Measured properties

RbNiCl3 (P63/mmc, Z = 2, diffraction) | experimental | cell volume V 247.4 Å³
SrCd4Pt2 (P42/mnm, Z = 2, 293 K, diffraction) | experimental | cell volume V 303.9 Å³
Ba10(AsO4)6Cl2 (apatite, P63/m, 42 atoms per cell) | experimental | cell volume V 743.7 Å³
FeRh (B2, Pm-3m, Z = 1) | experimental | cell volume V 26.73 Å³
NaHF2 (R-3m, hexagonal axes, Z = 3, diffraction) | experimental | cell volume V 143.7 Å³
H2C4IBrN2 (Pnma, Z = 4, 293 K, diffraction) | experimental | cell volume V 670 Å³
ZnH8C5O5 (P21/c, 76 atoms per cell, 294 K, diffraction) | experimental | cell volume V 692.3 Å³
Cu26Cr2Ge6S32 (cubic, P-43n, Z = 1) | experimental | cell volume V 1175 Å³
Sc7Cl10 (C2/m, Z = 2, diffraction) | experimental | cell volume V 806.2 Å³
PrMg (Pm-3m, Z = 1, diffraction) | experimental | cell volume V 58.28 Å³
C2H6PONSCl2 (P-1, 28 atoms per cell, 143 K, diffraction) | experimental | cell volume V 371.5 Å³
Rb2LaNb2ClO7 (P4/mmm, Z = 1, powder, diffraction) | experimental | cell volume V 225.3 Å³
SrC2 (CaC2 type, I4/mmm, Z = 2) | experimental | cell volume V 114.1 Å³
BaS (NaCl type, Fm-3m, 8 atoms per cell) | experimental | cell volume V 260.3 Å³
RbBr (NaCl type, Fm-3m, 8 atoms per cell, powder, 300 K, X-ray diffraction) | experimental | cell volume V 327.5 Å³
K2Mo6Te6 (P63/m, 14 atoms per cell) | experimental | cell volume V 367.1 Å³
TlPd3O4 (cubic, Fm-3m, Z = 8) | experimental | cell volume V 883.6 Å³
Y2ReB6 (Pbam, 36 atoms per cell, diffraction) | experimental | cell volume V 389.2 Å³
LaN (Fm-3m, 8 atoms per cell, diffraction) | experimental | cell volume V 148 Å³
Na (bcc, Im-3m, 2 atoms per cell, 293 K) | experimental | cell volume V 78.99 Å³
CaAgP (P-62m, Z = 3, diffraction) | experimental | cell volume V 179.4 Å³
MgMn2O4 (I41/amd, 28 atoms per cell, diffraction) | experimental | cell volume V 304.5 Å³
EuBr2 (tetragonal, P4/n, Z = 10) | experimental | cell volume V 949 Å³
HfC1.0 (alloy, Fm-3m, 8 atoms per cell, 298 K, X-ray diffraction) | experimental | cell volume V 99.85 Å³
Ag6Mo2ClO7F3 (P3m1, 19 atoms per cell, diffraction) | experimental | cell volume V 284.4 Å³
Ba(ClO4)2(H2O)3 (similar to LiClO4.3H2O type, P63/m, Z = 2) | experimental | cell volume V 442.5 Å³
CoS2 (cubic, Pa-3, Z = 4) | experimental | cell volume V 169.7 Å³
YbOs2 (MgZn2 type (C14), P63/mmc, Z = 4) | experimental | cell volume V 208.9 Å³
CuCrO2 (mcconnellite, R-3m, hexagonal axes, 12 atoms per cell, powder, electric kiln fired, XRD) | experimental | cell volume V 129.7 Å³
C12H10Cl2N2O4Pd (P-1, Z = 1, 295 K, diffraction) | experimental | cell volume V 354.5 Å³
LaCo12B6 (SrNi12B6 type, R-3m, hexagonal axes, 57 atoms per cell, 200 K) | experimental | cell volume V 585.2 Å³
Sm2Mn3Cu9P7 (P-6, Z = 1, 173 K, diffraction) | experimental | cell volume V 307.1 Å³